LaAg2In [P63/mmc] was studied in DFT-r2SCAN, where its interband ε2 (3 eV) equals 10 and its interband ε2 (5 eV) equals 7.6. NbFeAs [F-43m] was studied in DFT-r2SCAN, where its mean Bader basin volume (Nb) equals 14.0 Å³, its mean Bader basin volume (Fe) equals 12.4 Å³ and its mean Bader basin volume (As) equals 19.0 Å³. Within DFT-r2SCAN, K₆PbO₅ [I4mm] is found to have an electron mass (in the ab plane) of 0.56 m_e and an electron mass (along c) of 0.57 m_e. Within DFT-r2SCAN, Sc₃Ni₂In₄ [P6̄] is found to have a states at the Fermi level per eV per atom of its element (Sc 3d) of 0.38, a states at the Fermi level per eV per atom of its element (Ni 3d) of 0.20, a states at the Fermi level per eV per atom of its element (In 5s) of 0.013 and a states at the Fermi level per eV per atom of its element (In 5p) of 0.14. KBaPaO4 [I4mm] was studied in r²SCAN + SOC, where its valence split off energy equals 1.33 eV, its valence spin splitting equals 71 meV, its valence spin splitting coefficient α equals 0.35 eV Å, its conduction spin splitting equals 38 meV and its conduction spin splitting coefficient α equals 0.16 eV Å. YZnAsS [R3̄m] was studied in DD-RSH-CAM, where its calculated smallest direct gap equals 1.121 eV. Within DFT-r2SCAN, Ta4Ru2NiAl9 [P4mm] (-1.5% biaxial strain in the (001) plane) is found to have a lattice constant a of 3.843 Å, a lattice constant c of 16.22 Å, a density of 8.509 g/cm³, a mean distance to the nearest neighbour of 2.701 Å, a shortest distance from Ta to its first shell of neighbours of 2.662 Å and a longest distance from Ta to its first shell of neighbours of 2.941 Å. KPdPaSe3 [Cmcm] was studied in r²SCAN+rVV10, where its electrons per atom (filled shells, K 3p) equals 6.0, its band centre from the valence band top (filled shells, K 3p) equals -14.22 eV, its electrons per atom (filled shells, Pd 4d) equals 9.2, its band centre from the valence band top (filled shells, Pd 4d) equals -2.44 eV, its electrons per atom (filled shells, Pa 6d) equals 2.8 and its electrons per atom (filled shells, Pa 5f) equals 1.7. Within DFT-r2SCAN, TiPd₄Al₃ [R3̄m] is found to have a field gradient Vzz (Ti) of 1.61 ×10²¹ V/m², a field gradient's asymmetry (Ti) of 0.00, a quadrupole coupling size (Ti) of 9.61 MHz and a highest NQR line (Ti) of 2.06 MHz. Within DFT-r2SCAN, PdAuF₆ [P1̄] is found to have an electron mass (at 6° from [01−1]) of 1.7 m_e and an electron mass (along [011]) of 4.7 m_e. A missing Na atom (VNa) in KNaTe [Pnma] (Δμ at the growth limit of lowest defect ΔHf) was studied in r²SCAN+rVV10 with HSE06 band edges (remark: further charges may be stable), where its formation energy with Fermi level at valence band top (charge 0) equals 0.86 eV and its formation energy with Fermi level at valence band top (charge -1) equals 1.59 eV. Within DFT-r2SCAN, the inner-shell 2p electrons of Cu atoms in stannite-type Cu₂HgGeS₄ (reference: copper, in space group 225) is found to have a binding energy from the valence band top of 932.26 eV, a binding energy shift of -0.44 eV, an initial state part of the shift of -1.32 eV and a screening part of the shift of 0.88 eV. Within r²SCAN+rVV10, L12 TmIn₃(110) covered by trigonal Ti₃O(0001) is found to have a work of separation of 2.69 J/m², a shortest distance across of 2.75 Å and a contact potential of 0.52 eV. Within DFT-r2SCAN, Y₂PtGa₂ [C2/m] is found to have a mean Bader basin volume (Y) of 16.4 Å³, a mean Bader basin volume (Pt) of 27.7 Å³ and a mean Bader basin volume (Ga) of 23.1 Å³. Within mBEEF, PtCuGaZn [F-43m] is found to have a volume of 14 Å³ per atom. F incorporated on the O sublattice (FO) in baddeleyite-type TaON was studied in DFT-HSE06, where its transition level above valence band (+1/0) equals 3.13 eV and its transition level below conduction band (+1/0) equals 0.02 eV. CaCoN [P4/mmm] was studied in DFT-r2SCAN, where its electron density of states mass equals 2.1 m_e, its effective density of conduction states at 300 K equals 7.5e+19 per cm³, its distance to the next conduction band of its spin equals 0.00 eV, its hole mass equals 0.17 m_e, its hole density of states mass equals 0.32 m_e and its effective density of valence states at 300 K equals 4.6e+18 per cm³. Within DFT-r2SCAN, Sr2CuAu3Al4 [P-4m2] is found to have a unscreened plasma energy of free electrons of 4.85 eV, a least unscreened plasma energy over polarisations of 3.50 eV, a lowest plasmon of 10.56 eV, a plasmonic quality −ε1/ε2 at 633 nm of 0.69, a sunlight absorbed by an opaque piece of 30 % and a daylight through a 10 nm film of 29 %. Within DFT-r2SCAN, SrCaBiCmO₆ [P1̄] is found to have a volume of 15 Å³ per atom. Within r²SCAN + SOC, GeP₃ [R3̄m] (remark: The undoped crystal's own electrons and holes change the coefficient by 10 μV/K or more up to 10²¹ per cm³ at 300 K, up to 10²¹ at 600 K and up to 10²¹ at 900 K, and the second set's often at heavier doping and lower temperature too. Those values hang on the overlap, and on giving electrons and holes the same relaxation time. r2SCAN can close a real gap. HSE06 gives these bands no gap) is found to have a undoped Seebeck coefficient (a, 300 K) of 4 μV/K, a undoped Seebeck coefficient (a, 600 K) of 8 μV/K, a undoped Seebeck coefficient (a, 900 K) of 12 μV/K, a undoped Seebeck coefficient (c, 300 K) of 2 μV/K, a undoped Seebeck coefficient (c, 600 K) of 4 μV/K and a undoped Seebeck coefficient (c, 900 K) of 6 μV/K. Within rev-vdW-DF2, Zn₂CrS₄ [P1] (remark: not the ground state) is found to have a calculated band gap of 0.0 eV. Cu₂In [I4/mmm] was studied in SOGGA11, where its energy of formation equals 0.0 eV per atom. In experiments on Cu2In (η, P63/mmc), the formation enthalpy is -24 kJ/mol, or -0.0829 eV/atom. Within DFT-r2SCAN, Ni₂IrPt [P4/mmm] is found to have a field gradient Vzz (Ni) of 2.08 ×10²¹ V/m², a field gradient's asymmetry (Ni) of 0.00, a quadrupole coupling size (Ni) of 8.14 MHz and a highest NQR line (Ni) of 4.07 MHz. BiPtAlO6 [P-31c] (at 600 K) was studied in DFT-r2SCAN, where its lattice thermal conductivity equals 8.4 W/(m K), its isotopically pure lattice thermal conductivity equals 8.4 W/(m K), its lattice thermal conductivity in 100 nm grains equals 5.7 W/(m K), its lattice thermal diffusivity equals 2.5 mm²/s, its isochoric heat capacity equals 3.42 MJ/(m³ K) and its heat capacity weighted anharmonic linewidth percent of frequency equals 2.0. Within DFT-r2SCAN, Eu₂Cu₆P₅ [I4/mmm] is found to have a volume of 15 Å³ per atom. When Eu2Cu6P5 (I4/mmm) is measured, the volume is 15.72 Å³/atom (293 K, diffraction). IrCo5 [P-62m] (+2.4% shear strain between [1-100] and [0001]) was studied in DFT-HSE06 (remark: doubtful: the cell isn't fully relaxed), where its density of states within about 0.2 eV of the Fermi level equals 0.389 states/eV per atom, its spin polarisation near the Fermi level equals -35.07 %, its largest spin moment on one atom equals 2.180 μB, its energy relative to the unstrained cell equals -5.134 meV/atom and its shear stress equals 0.545 GPa. CoAu₄Zn₅ [P4/mmm] was studied in DFT-r2SCAN (remark: metallic, and in good metals electrons carry most of the heat), where its bulk over shear modulus equals 4.39, its longitudinal sound speed equals 3.68 km/s, its transverse sound speed equals 1.54 km/s, its mean sound speed equals 1.74 km/s, its Debye temperature equals 210 K and its minimum lattice thermal conductivity equals 0.62 W/(m K). Rh₂Cu₃ [I4/mmm] (P = 16 GPa) was studied in rev-vdW-DF2+SOC, where its density of states within about 0.2 eV of the Fermi level equals 1.258 states/eV per atom, its largest spin moment on one atom equals 0.210 μB and its largest orbital moment on one atom, in size equals 0.016 μB. Within DFT-r2SCAN, LaRhIrSnP [P4/nmm] is found to have a plasma frequency of 3.69 eV, a rms Fermi velocity of 5.36 ×10⁵ m/s, a resistivity times mean free path of 20.3 ×10⁻¹⁶ Ω m², a lowest plasma frequency of 2.93 eV, a highest plasma frequency of 4.02 eV and a resistivity times mean free path along best axis of 17.0 ×10⁻¹⁶ Ω m². CsMnSe₂ [I4̄m2] was studied in PET-OMat-S (machine-learned potential), where its lowest optical phonon at the zone centre (negative if imaginary) equals 55.80 cm⁻¹. Within DFT-PBEsol, a BaB₅O₄(100) slab [Pmn2₁] is found to have a surface energy of 1.0 J/m². Within r²SCAN+rVV10, cubic GaSb(110) with a cubic ZnTe(110) overlayer is found to have a valence offset (film less substrate) of -0.65 eV. In experiments on the interface of GaSb with ZnTe, the valence band offset is 0.34 eV (GaSb's edge is the higher, (110) face, crystalline ZnTe on GaSb(110), photoemission).